Simulation summary

Lu (P63/mmc)
functional: DFT (PBEsol)
lowest optical phonon at the zone centre (negative if imaginary): 71.96 cm⁻¹
mean linear thermal expansion coefficient at 300 K: 8.592 10⁻⁶/K
thermal expansion coefficient across the c axis at 300 K: 5.658 10⁻⁶/K
thermal expansion coefficient along the c axis at 300 K: 14.46 10⁻⁶/K
mean Grüneisen parameter at 300 K: 0.848
heat capacity at constant pressure at 300 K: 25.85 J/(mol K)
lab value: linear thermal expansion coefficient = 9.9 10⁻⁶/K (polycrystal, 295 K, CRC Handbook value), linear thermal expansion coefficient = 4.8 10⁻⁶/K (A3 (hP2), single crystal, in the basal plane, 297 K), linear thermal expansion coefficient = 20 10⁻⁶/K (A3 (hP2), single crystal, along c, 297 K), Grüneisen parameter = 1.15 (hcp), heat capacity = 26.86 J/(mol K) (298.15 K)

half-Heusler ScPtSb, element: Sb
functional: PBEsol, harmonic, at constant volume
harmonic heat capacity at 298 K by PBEsol: 70.8 J/(mol K)

LiCaLaSe3 (Imm2), temperature: 300
functional: self-consistent phonons (a learned potential corrected by PBEsol, on DFT's structure as the potential relaxed it when warm)
vibrational free energy at 300 K by SCPH in a potential corrected to PBEsol: -38.3 meV per atom
vibrational entropy at 300 K by SCPH in a potential corrected to PBEsol: 226.8 J/(mol K)
temperature from which it is stable by SCPH in a potential corrected to PBEsol: 0.0 K

rutile SnO2 (P42/mnm), at 1.5 GPa
functional: DFT (PBEsol)
entropy at 298.15 K: 55.80 J/(mol K)
lab value: SnO2 (tetragonal, P42/mnm) at ambient pressure: standard entropy = 49 J/(mol K) (298.15 K)

KF (Fm-3m)
functional: PET-OMAD-S (machine-learned potential)
mean linear thermal expansion coefficient at 300 K: 38.13 10⁻⁶/K
mean Grüneisen parameter at 300 K: 1.712
heat capacity at constant pressure at 300 K: 50.18 J/(mol K)
entropy at 298.15 K: 68.24 J/(mol K)
lab value: linear thermal expansion coefficient = 34.8 10⁻⁶/K (300 K), Grüneisen parameter = 1.48 (expansion), heat capacity = 49 J/(mol K) (300 K), standard entropy = 66.57 J/(mol K) (298 K)

Sc2TiB6 (R-3m)
functional: PET-OMAD-S (machine-learned potential)
mean linear thermal expansion coefficient at 300 K: 5.636 10⁻⁶/K
mean Grüneisen parameter at 300 K: 1.192
heat capacity at constant pressure at 300 K: 142.56 J/(mol K)
entropy at 298.15 K: 95.67 J/(mol K)

ThSnSe (P4/nmm)
functional: PBEsol, harmonic, at constant volume
harmonic heat capacity at 298 K by PBEsol: 72.6 J/(mol K)

LiI (P63/mmc), temperature: 300
functional: self-consistent phonons (a learned potential corrected by PBEsol, on DFT's structure as the potential relaxed it when warm)
vibrational entropy at 300 K by SCPH in a potential corrected to PBEsol: 82.0 J/(mol K)
temperature from which it is stable by SCPH in a potential corrected to PBEsol: 0.0 K
lab value: LiI (Fm-3m): standard entropy = 86.78 J/(mol K) (298.15 K)

HfSiO (P4/nmm)
functional: DFT (PBEsol)
lowest optical phonon at the zone centre (negative if imaginary): 107.6 cm⁻¹
mean linear thermal expansion coefficient at 300 K: 11.33 10⁻⁶/K
thermal expansion coefficient across the c axis at 300 K: 13.76 10⁻⁶/K
thermal expansion coefficient along the c axis at 300 K: 6.473 10⁻⁶/K
mean Grüneisen parameter at 300 K: 2.344
heat capacity at constant pressure at 300 K: 64.62 J/(mol K)

ZrTi2 (P6/mmm)
functional: PBEsol, quasi-harmonic to first order, at constant pressure
heat capacity at constant pressure at 300 K by PBEsol: 73.5 J/(mol K)

Heusler NbNi2Ga (Fm-3m)
functional: DFT (PBEsol)
lowest optical phonon at the zone centre (negative if imaginary): 127.6 cm⁻¹
mean linear thermal expansion coefficient at 300 K: 13.39 10⁻⁶/K
mean Grüneisen parameter at 300 K: 2.647
heat capacity at constant pressure at 300 K: 99.68 J/(mol K)
entropy at 298.15 K: 148.92 J/(mol K)

hcp Re (P63/mmc), at 4 GPa
functional: DFT (PBEsol)
lowest optical phonon at the zone centre (negative if imaginary): 91.49 cm⁻¹
mean linear thermal expansion coefficient at 300 K: 5.203 10⁻⁶/K
thermal expansion coefficient across the c axis at 300 K: 5.619 10⁻⁶/K
thermal expansion coefficient along the c axis at 300 K: 4.373 10⁻⁶/K
mean Grüneisen parameter at 300 K: 2.320
heat capacity at constant pressure at 300 K: 24.75 J/(mol K)
lab value: Re (P63/mmc) at ambient pressure: linear thermal expansion coefficient = 6.25 10⁻⁶/K (along c, 293 to 1200 K), Grüneisen parameter = 2.44, heat capacity = 25.4 J/(mol K) (298.15 K); Re (hcp (A3), P63/mmc) at ambient pressure: linear thermal expansion coefficient = 6.7 10⁻⁶/K (in the basal plane, 293 to 773 K); Re (hcp, P63/mmc) at ambient pressure: linear thermal expansion coefficient = 6.7 10⁻⁶/K (293 K)

Ca3Y5Al4 (P4/mmm), element: Ca
functional: PET-MAD, harmonic, on a structure that the potential relaxed and DFT didn't
ratio of the lowest phonon gap's upper edge to its lower (1 if there is no gap) by a learned potential: 1.13
zero-point energy by a learned potential: 28.3 meV per atom
vibrational entropy at 298 K by a learned potential: 432 J/(mol K)
mean frequency of Ca's vibrations by a learned potential: 125 cm⁻¹
mean force constant of Ca by a learned potential: 40 N/m
root-mean-square displacement of Ca along one axis at 0 K by a learned potential: 0.0621 Å

Li4BaTe3 (P4/mmm), element: Ba
functional: PBEsol, harmonic
ratio of the lowest phonon gap's upper edge to its lower (1 if there is no gap) by PBEsol: 2.01
zero-point energy by PBEsol: 35.0 meV per atom
vibrational entropy at 298 K by PBEsol: 282.4 J/(mol K)
mean frequency of Ba's vibrations by PBEsol: 60 cm⁻¹
mean force constant of Ba by PBEsol: 33 N/m
root-mean-square displacement of Ba along one axis at 0 K by PBEsol: 0.0481 Å

KSr3PaO6 (R-3c), element: Sr
functional: r2SCAN, harmonic
ratio of the lowest phonon gap's upper edge to its lower (1 if there is no gap) by r2SCAN: 1.11
zero-point energy by r2SCAN: 45.4 meV per atom
vibrational entropy at 298 K by r2SCAN: 301 J/(mol K)
mean frequency of Sr's vibrations by r2SCAN: 127 cm⁻¹
mean force constant of Sr by r2SCAN: 99 N/m
root-mean-square displacement of Sr along one axis at 0 K by r2SCAN: 0.042 Å

SiSe2 (P41212)
functional: DFT (PBEsol)
lowest optical phonon at the zone centre (negative if imaginary): 38.23 cm⁻¹
mean linear thermal expansion coefficient at 300 K: 16.98 10⁻⁶/K
mean Grüneisen parameter at 300 K: 0.746
heat capacity at constant pressure at 300 K: 67.86 J/(mol K)
entropy at 298.15 K: 102.81 J/(mol K)
lab value: SiSe2 (phase not stated): standard entropy = 94.2 J/(mol K) (298 K)

Sr2Pd3Ag (P63/mmc)
functional: PBEsol, harmonic
ratio of the lowest phonon gap's upper edge to its lower (1 if there is no gap) by PBEsol: 1
zero-point energy by PBEsol: 20.8 meV per atom
vibrational entropy at 298 K by PBEsol: 253.2 J/(mol K)

CaCd2P2 (P-3m1)
functional: PET-OMAD-S (machine-learned potential)
entropy at 298.15 K: 174.60 J/(mol K)

dolomite-type MgCdC2O6 (R-3)
functional: DFT (PBEsol)
mean linear thermal expansion coefficient at 300 K: 10.07 10⁻⁶/K
mean Grüneisen parameter at 300 K: 1.226
heat capacity at constant pressure at 300 K: 158.4 J/(mol K)
entropy at 298.15 K: 161.8 J/(mol K)

HfGe (Cmcm), element: Ge
functional: PBEsol, harmonic, at constant volume
harmonic heat capacity at 298 K by PBEsol: 47.4 J/(mol K)

LiSi8 (P-6m2)
functional: r2SCAN, harmonic, at constant volume
harmonic heat capacity at 298 K by r2SCAN: 184.5 J/(mol K)

BaSr3N2Br2 (Pm)
functional: DFT (PBEsol)
mean electronic relative permittivity: 5.294
mean linear thermal expansion coefficient at 300 K: 16.55 10⁻⁶/K
mean Grüneisen parameter at 300 K: 1.523
heat capacity at constant pressure at 300 K: 192.72 J/(mol K)
entropy at 298.15 K: 300.72 J/(mol K)
long-wavelength refractive index (mean over directions): 2.301

Pt (Fm-3m)
functional: PET-OMAD-S (machine-learned potential)
mean linear thermal expansion coefficient at 300 K: 9.477 10⁻⁶/K
mean Grüneisen parameter at 300 K: 2.800
heat capacity at constant pressure at 300 K: 24.75 J/(mol K)
entropy at 298.15 K: 40.34 J/(mol K)
lab value: linear thermal expansion coefficient = 8.8 10⁻⁶/K (polycrystal, 296 K, annealed), Grüneisen parameter = 2.56 (fcc), heat capacity = 26.1 J/(mol K) (fcc, 293 K), standard entropy = 41.9 J/(mol K) (298 K)

TaNi2 (I4/mmm)
functional: DFT (PBEsol)
entropy at 298.15 K: 98.55 J/(mol K)

NaAuTe (P63/mmc), temperature: 600
functional: PET-OMAD, anharmonic (SCPH), on a structure that the potential relaxed and DFT didn't
vibrational entropy at 600 K by SCPH in a learned potential: 198.3 J/(mol K)
temperature from which it is stable by SCPH in a learned potential: 0.0 K

face-centered cubic Ba
functional: DFT (PBE)
heat capacity at constant pressure at 300 K: 26.34 J/(mol K)
entropy at 298.15 K: 63.64 J/(mol K)
lab value: Ba (Im-3m): standard entropy = 62.5 J/(mol K) (298.15 K, evaluated compilation); Ba (bcc, Im-3m): heat capacity = 28.07 J/(mol K) (298 K)

ThB2P2O10 (Pc)
functional: PET-MAD, harmonic, at constant volume, on a structure that the potential relaxed and DFT didn't
harmonic heat capacity at 298 K by a learned potential: 228 J/(mol K)

Li2Ag3H (P-3m1)
functional: PET-OMAD, harmonic (on a structure that the potential relaxed and DFT didn't)
ratio of the lowest phonon gap's upper edge to its lower (1 if there is no gap) by a learned potential: 1.65
zero-point energy by a learned potential: 59.7 meV per atom
vibrational entropy at 298 K by a learned potential: 163.8 J/(mol K)
harmonic heat capacity at 298 K by a learned potential: 118.8 J/(mol K)

AgBe2InTe4 (I-4)
functional: PET-OMAD, harmonic (on a structure that the potential relaxed and DFT didn't)
ratio of the lowest phonon gap's upper edge to its lower (1 if there is no gap) by a learned potential: 2.25
zero-point energy by a learned potential: 34.8 meV per atom
vibrational entropy at 298 K by a learned potential: 294.4 J/(mol K)
harmonic heat capacity at 298 K by a learned potential: 180.8 J/(mol K)

ScInSi2O7 (C2)
functional: PET-OMAD-S (machine-learned potential)
mean linear thermal expansion coefficient at 300 K: 2.344 10⁻⁶/K
mean Grüneisen parameter at 300 K: 0.462
heat capacity at constant pressure at 300 K: 188.3 J/(mol K)
entropy at 298.15 K: 179.0 J/(mol K)

YTi3N4 (Pm-3m)
functional: PET-OMAD-S (machine-learned potential)
mean linear thermal expansion coefficient at 300 K: 8.107 10⁻⁶/K
mean Grüneisen parameter at 300 K: 1.963
heat capacity at constant pressure at 300 K: 157.20 J/(mol K)
entropy at 298.15 K: 139.60 J/(mol K)

antifluorite Be2C
functional: DFT (PBEsol)
lowest optical phonon at the zone centre (negative if imaginary): 658.4 cm⁻¹
mean linear thermal expansion coefficient at 300 K: 6.377 10⁻⁶/K
mean Grüneisen parameter at 300 K: 1.269
heat capacity at constant pressure at 300 K: 37.95 J/(mol K)
entropy at 298.15 K: 18.624 J/(mol K)
lab value: linear thermal expansion coefficient = 10.1 10⁻⁶/K (ceramic, 298 to 872 K, 2 to 12 wt% impurities or additives, over 90% dense), heat capacity = 42 J/(mol K) (293 K), standard entropy = 16.3 J/(mol K) (298 K)